DFT results

Ag12Al3Sn (P4/mmm) was studied in DFT (r2SCAN), where its mean interband ε2 from 800 to 2500 nm equals 25. Pt1 Ta5 (No. 65) was studied in PET-OMat-S (machine-learned potential), where its lowest optical phonon at the zone centre (negative if imaginary) equals 88.24 cm⁻¹. Hf1 La1 Pd2 (No. 123) was studied in r2SCAN+SOC, where its volume equals 21.2 Å³/atom. O on P's site in CdP2 (Pna21) (site 4a at 0.01 0.73 0.15) was studied in r2SCAN with HSE06 band edges, where its transition level above valence band (+1/0) equals 1.01 eV, its transition level below conduction band (+1/0) equals 1.10 eV, its transition level above valence band (0/-1) equals 1.02 eV and its transition level below conduction band (0/-1) equals 1.09 eV. Mn3Au5 (C2/m) was studied in DFT (r2SCAN), where its states at the Fermi level equals 0.34 per eV per atom. Within BEEF-vdW, Co3 Ti2 Zn1 (No. 166) is found to have an elastic constant C33 of 291.0 GPa, an elastic constant C44 of 66.15 GPa, a Poisson's ratio (Hill average) of 0.301, a longitudinal speed of sound in a polycrystal of 6.210 km/s, a transverse speed of sound in a polycrystal of 3.314 km/s and an elastic Debye temperature of 469.8 K. B4 Mo3 Ti3 (No. 38) was studied in DFT (r2SCAN), where its permittivity at 633 nm (ε1) equals 7.9 and its permittivity at 633 nm (ε2) equals 28. ordered Hf0.5Ti0.5B2 (No. 191) (superlattice with 1/1 periodicity) was studied in DFT (r2SCAN), where its electrons' mean free path at 300 K equals 40.37 nm. rock-salt SnAs (No. 225) (at a pressure of 1 GPa) was studied in PET-OMAD-S (machine-learned potential), where its longitudinal speed of sound in a polycrystal equals 4.037 km/s, its transverse speed of sound in a polycrystal equals 2.076 km/s and its elastic Debye temperature equals 243.5 K. Measurements on SnAs (Fm-3m) at ambient pressure find a Debye temperature of 204 K (single crystal, calorimetric, T^3 term of low-temperature specific heat). The O_i defect in O4 W1 Zn1 (No. 13) was studied in r2SCAN with HSE06 band edges (remark: further charges may be stable), where its emission width at 300 K (hole capture at charge -2) equals 0.66 eV. Within DFT (r2SCAN), Au4 Cu1 In2 Sr1 (No. 166) is found to have a formation energy of -0.38 eV/atom. Eu1 Mg1 Si1 (No. 62) was studied in DFT (r2SCAN), where its log moment slope with log volume equals -0.01 and its hydrostatic bulk modulus equals 49.5 GPa. Within r2SCAN+rVV10, As1 Se1 Te2 Y4 (No. 10) is found to have a states at the Fermi level per eV per atom of its element (Y 4d) of 0.63, a states at the Fermi level per eV per atom of its element (As 4s) of 0.006, a states at the Fermi level per eV per atom of its element (As 4p) of 0.054, a states at the Fermi level per eV per atom of its element (Te 5s) of 0.004, a states at the Fermi level per eV per atom of its element (Te 5p) of 0.077 and a states at the Fermi level per eV per atom of its element (Se 4p) of 0.045. Al1 Co2 Fe1 (No. 123) was studied in DFT-PBEsol, where its resistivity at 300 K (a) equals 9.5 μΩ cm and its resistivity at 300 K (c) equals 8.3 μΩ cm. B2 Os3 Sc1 (No. 191) was studied in DFT (r2SCAN), where its shear modulus equals 134 GPa and its Young's modulus equals 348 GPa. TlPd5As (P4/mmm) was studied in DFT-PBEsol, where its lowest optical phonon at the zone centre (negative if imaginary) equals 83.76 cm⁻¹.